Simulation summary

Compound & Symmetry & Functional & Volume [Å³ per atom] & experiment \\
\hline
C3H5N3O4S & P-1 & r2SCAN+rVV10 & 9.8 & volume = 10.46 Å³/atom (288 K, diffraction) \\